Computed values

self-consistent phonons (a learned potential corrected by r2SCAN+rVV10, on DFT's structure as the potential relaxed it when warm) gives orthorhombic SnSrS₃ (#62) (temperature: 300) a lowest static mode wavenumber in the superlattice at 300 K from SCPH using an r2SCAN-corrected machine-learned force field of 30 cm⁻¹, a static frequency of the softest cell-doubling mode at 300 K (SCPH, r2SCAN-corrected potential) of 30 cm⁻¹, a static SCPH frequency of the lowest zone-center optical mode at 300 K using an r2SCAN-corrected MLIP of 51 cm⁻¹, an anharmonicity measure σ at 300 K from SCPH with an r2SCAN+rVV10-corrected potential of 0.22, a volume at 300 K from SCPH with an r2SCAN-corrected machine-learned potential of 22.88 Å³ per atom and a vibrational free energy at 300 K from SCPH with an r2SCAN-corrected potential of -14.5 meV/atom.

self-consistent phonons (a learned potential corrected by r2SCAN, on DFT's structure as the potential relaxed it when warm) gives chalcopyrite CdGeP₂ (#122) (temperature: 300) a lowest static mode wavenumber in the superlattice at 300 K from SCPH using an r2SCAN-corrected machine-learned force field of 44 cm⁻¹, a static frequency of the softest cell-doubling mode at 300 K (SCPH, r2SCAN-corrected potential) of 54 cm⁻¹, a static SCPH frequency of the lowest zone-center optical mode at 300 K using an r2SCAN-corrected MLIP of 63 cm⁻¹, a lowest optical ω_static(Γ), if polar (SCPH, 300 K, r2SCAN-corrected MLP) of 63 cm⁻¹, a σ^A (300 K, SCPH, r²SCAN-corrected ML potential) of 0.19 and a volume at 300 K from SCPH with an r2SCAN-corrected machine-learned potential of 22.62 Å³ per atom. Experiment gives it a volume of 22.15 Å³/atom (diffraction).